crystal  symmetry  functional  result  experiment
Cs$_{3}$Tb$_{2}$Br$_{9}$  R$\bar{3}$c  r2SCAN+rVV10  G-modulus 7.8 GPa; Young's modulus (Y) 20.3 GPa; Poisson's ratio σ 0.29; mass per unit volume 4.71 g/cm^3; B 16.2 GPa; Ranganathan–Ostoja-Starzewski anisotropy index 0.48  -
TiCuGe  I4/mmm  r2SCAN  G-modulus 82.4 GPa; Young's modulus (Y) 208 GPa; Poisson's ratio σ 0.26; mass per unit volume 7.05 g/cm^3; B 146 GPa; Ranganathan–Ostoja-Starzewski anisotropy index 0.44  -
La$_{2}$Hf$_{2}$O$_{5}$Se$_{2}$  I4/mmm  r2SCAN  G-modulus 54.3 GPa; Young's modulus (Y) 140 GPa; Poisson's ratio σ 0.29; mass per unit volume 7.09 g/cm^3; B 110 GPa; Ranganathan–Ostoja-Starzewski anisotropy index 0.84  -
LiGdTe2  R-3m  r2SCAN+rVV10  G-modulus 21.2 GPa; Young's modulus (Y) 53.2 GPa; Poisson's ratio σ 0.25; mass per unit volume 6.03 g/cm^3; B 35.5 GPa; Ranganathan–Ostoja-Starzewski anisotropy index 0.20  -
Eu2Ni12P7  P-6  r2SCAN  G-modulus 69.4 GPa; Young's modulus (Y) 183 GPa; Poisson's ratio σ 0.32; mass per unit volume 7.77 g/cm^3; B 166 GPa; Ranganathan–Ostoja-Starzewski anisotropy index 0.07  -
ErCrCoSi$_{2}$  P4/nmm  r2SCAN  G-modulus 63 GPa; Young's modulus (Y) 162 GPa  -
rutile TiO$_{2}$  -  r2SCAN  G-modulus 120 GPa; Young's modulus (Y) 307 GPa  shear modulus 112.4 GPa (rutile, 298 K, isotropic average), Young's modulus 285.1 GPa (Hill average of measured elastic constants)
MgZr3N4  I4/mmm  r2SCAN  G-modulus 173 GPa; Young's modulus (Y) 419 GPa  -